When orthorhombic KBeMnS3 in Cmcm is calculated with DFT-r2SCAN, the net magnetic moment μ is 0.0 μB per atom.
We ran DFT-r2SCAN on BaNi8As4 in I4/m and found that its unscreened plasma frequency is 2.80 eV, its r.m.s. Fermi speed is 2.64 ×10⁵ m/s, its product of resistivity and mean free path is 18.2 ×10⁻¹⁶ Ω m², its smallest intraband plasma frequency is 2.79 eV, its maximum plasma frequency is 2.81 eV and its electrical resistivity times electron mean free path (ρ·λ) for transport along the best axis is 17.9 ×10⁻¹⁶ Ω m².
When orthorhombic CrAs is calculated with r²SCAN+rVV10, the volume is 17 A^3/atom. Measurements on it find a volume of 15.57 Å³/atom (diffraction).
When trigonal BaLaNi2P2 in P-3m1 is calculated with DFT-r2SCAN, the main component Vzz of the EFG tensor at Ba is -17.4 ×10²¹ V/m², the quadrupole asymmetry parameter for barium is 0.00, the unsigned quadrupole coupling constant (QCC) of Ba is 99.4 MHz, the frequency of the uppermost Ba NQR line is 49.7 MHz, the main component Vzz of the EFG tensor at La is -6.28 ×10²¹ V/m² and the quadrupole asymmetry parameter for lanthanum is 0.00.